DFT results

formula  symmetry  functional  remark  volume [Å³/atom]  experiment
SrGe2P2  R-3m  r2SCAN+rVV10  -  21.8  -
LiScCrAs2  Pnma  r2SCAN+rVV10  -  18.2  -
HfZrTiAg  No. 99  r²SCAN  -  19.8  -
HfAuAl  No. 216  GGA-PBEsol  -  20.1  -
Mg₂SnPbPAs₃  No. 1  r²SCAN  -  27.7  -
LaSi₂TaO₈  No. 82  r2SCAN+rVV10  -  10.6  -
TlAg₁₆Mg₇O₃₂  No. 82  r²SCAN  -  11.6  -
Sr₂Pt₆SiB  No. 166  r²SCAN  -  18.1  -
Si₃Ge₆C  No. 160  GGA-PBEsol  -  19.7  -
Cd₂SiTe₄  No. 121  r2SCAN+rVV10  -  33.9  -
MgMo₂O₂(PO₄)₂  No. 1  r2SCAN+U  -  12.5  -
Ti₂CoGa₃  No. 194  r²SCAN  -  14.4  -
Hg₂SnPbP₄  No. 82  r2SCANh  -  26.0  -
Cu2HfP2  C2/m  GGA-PBEsol  -  14.8  -
Ce8TiS17  C2/m  r²SCAN  -  23.0  -
inverse Heusler Mn₂CoGe  -  DFT-LDA  -  10.9  -
AgSnF₆  No. 2  r²SCAN  -  14.5  volume = 14.73 Å³/atom (diffraction)
CaNbNO₂  No. 99  HSE  -  13.7  -
Mg₄CdS₃Se₂  No. 160  r²SCAN  -  19.2  -
CsGaSO₃Cl₃F  No. 1  r2SCAN+rVV10  -  23.6  -
C₁₀H₈N₆  No. 4  r2SCAN+rVV10  -  9.3  volume = 9.85 Å³/atom (296 K, diffraction)
AgAl₄  No. 139  vdW-DF-cx  -  16.4  -
WMo₂  No. 129  PET-MAD-S 1.6 (machine-learned potential)  -  15.9  -
ZrFe₅Al₇  No. 44  r²SCAN  -  14.0  -
W₃Cr₃B₄  No. 38  r²SCAN  -  10.2  -
Ti₃GaN₂  No. 194  HISS  -  11.4  -
TiCoSi  No. 189  r²SCAN  -  12.7  -
hcp Ca  P63/mmc  SCAN+rVV10  -  43.1  Ca (Fm-3m): volume = 43.34 Å³/atom (diffraction)
LiV4O10  Pm  r2SCAN+U  -  12.4  -
Zr₂FeGa₃  No. 8  r²SCAN  -  17.1  -
C₆H₁₄Cr₃N₂O₁₀  No. 2  r2SCAN+U+rVV10  -  9.1  volume = 9.85 Å³/atom (273 K, diffraction)
SnSi₅C₂  No. 25  GFN1-xTB (tight binding)  doubtful: it relaxed to a cell whose proportions differ from the given one's by over 8%  14.7  -